Calculated properties

Compound	Space group	Case	Functional	Remark	Result	measured
YCuOSe	P4/nmm, No. 129	-	r²SCANh	-	average volume per atom 16.4 Å³ per atom	-
MoOCl4 (molybdenum oxide tetrachloride)	I4, No. 79	-	r²SCAN+D4, at 0 K, by one route	-	P_sp 35.7 μC/cm2	-
RbKIF2	I4/mmm	-	a fit to the RPA's screening (on r²SCAN's bands)	-	screening parameter 1.28 Å⁻¹	-
SrZnSiSe4	Ama2, No. 40	-	hybrid DFT (HSE06)	-	computed minimum direct band gap 3.15 eV	-
AgAuBr2	P21/c	-	DFT (PBE)	-	calculated density 5.63 g/cm^3; E_hull (compound itself excluded from the hull) -5 meV atom⁻¹; atomization energy per atom 2.33 eV atom⁻¹	-
rocksalt lutetium monosulfide	-	ε_biax = +1.5% in the (001) plane	DFT (PBE)	-	DOS near E_F (about ±0.2 eV) 0.442 states/eV per atom; Fermi velocity averaged over the Fermi surface 8.744 10⁵ m/s; strain energy 6.561 meV atom⁻¹; average in-plane stress (tensile positive) 3.637 GPa; unscreened plasma energy averaged over polarisation directions 7.224 eV; free-carrier plasma energy in the ab plane 7.176 eV	-
w-boron nitride	-	ε_biax = -2% in the (10-10) plane	PET-OMat-S (machine-learned potential)	without LO-TO splitting	highest-frequency Γ mode without LO–TO splitting 1131 cm-1	unstrained BN (hexagonal, P63/mmc): highest zone-centre phonon 1370 cm⁻¹ (Lorentz oscillator parameters from literature infrared data)
MoH	P63/mmc, No. 194	-	PBEsol with the coupling to phonons	-	Sommerfeld constant γ 2.76 mJ/(mol K²)	-
Eu4Pd7Ge6	Im-3m, No. 229	-	DFT (r2SCAN)	-	calculated density 8.97 g/cm^3; E_hull (compound itself excluded from the hull) 66 meV atom⁻¹; atomization energy per atom 4.30 eV atom⁻¹; total density of states (TDOS) at E_F 0.83 per eV per atom	-
Hg6Ge3Se11	P1, No. 1	-	DFT (r2SCAN)	-	computed VBM–CBM gap 1.00 eV	-
Ti5Ga4	P63/mcm, No. 193	neutral Ti vacancy (V_Ti) (11-fold site), 36 atoms per supercell	r²SCAN+SOC	-	DOS near E_F (about ±0.4 eV) 0.919 states/eV per atom	-
LiMg2Pt	Fm-3m, No. 225	-	DFT (r2SCAN)	-	magnetic moment per atom 0.00 Bohr magnetons per atom	-
LaMg2Ga2 (111) surface	P4/mmm, No. 123	-	DFT (r2SCAN)	-	electron work function 3.82 eV	-
ScInN2	R3m	-0.8% biaxial strain in the (0001) plane	DFT (PBEsol)	-	strain perpendicular to the (0001) plane 0.634 %	-
ThOTe (thorium oxide telluride)	P4/nmm, No. 129	NSP calculation	r²SCAN+rVV10	-	calculated density 9.58 g/cm^3; atomization energy per atom 6.84 eV atom⁻¹	ThOTe (PbFCl type, P4/nmm): density 9.72 g/cm³ (X-ray density, X-ray diffraction)
Cs2AgSbCl6 (caesium silver antimony chloride)	P4/mmm, No. 123	-	r²SCAN+rVV10	-	magnetic moment per atom 0.00 Bohr magnetons per atom	-
rutile germanium(IV) oxide	P42/mnm, No. 136	P = 15 GPa	DFT (PBEsol)	-	static relative permittivity 12.2	GeO2 (P42/mnm) at ambient pressure: static permittivity 14.5 (single crystal, in the basal plane, infrared reflectance)
B2NAs	P-4m2, No. 115	-3% uniaxial strain parallel to [110]	PET-OMat-S (machine-learned potential)	-	strain energy 7.267 meV atom⁻¹; stress along the uniaxial loading direction (positive for tension) -7.672 GPa	-
Li3YO3	Pm-3m	-	HSE06 under pressure (with r²SCAN's cells and pressures)	-	HSE06 minimum direct gap deformation potential dE_g^dir/d ln V 0.52 eV	-
ordered Sc0.125Ga0.5Al0.375N	Pm, No. 6	-	DFT (LDA)	-	effective mass of electrons 0.26 m_0	-
TlHg2GaTe4	I-42m, No. 121	-	r²SCAN+rVV10	-	average volume per atom 32.1 Å³ per atom	-
Ti3Ta2MoB4	Amm2, No. 38	-	DFT (r2SCAN)	-	average volume per atom 11.8 Å³ per atom	-
LaMoBO6	P21	-	hybrid DFT (HSE06)	-	computed minimum direct band gap 5.51 eV; calculated density 4.91 g/cm^3	-
BaMg(CO3)2 (barium magnesium carbonate)	R-3c, No. 167	-	DFT (r2SCAN)	-	calculated density 3.83 g/cm^3; E_hull (compound itself excluded from the hull) 1 meV atom⁻¹; atomization energy per atom 5.93 eV atom⁻¹	BaMg(CO3)2 (norsethite): density 3.84 g/cm³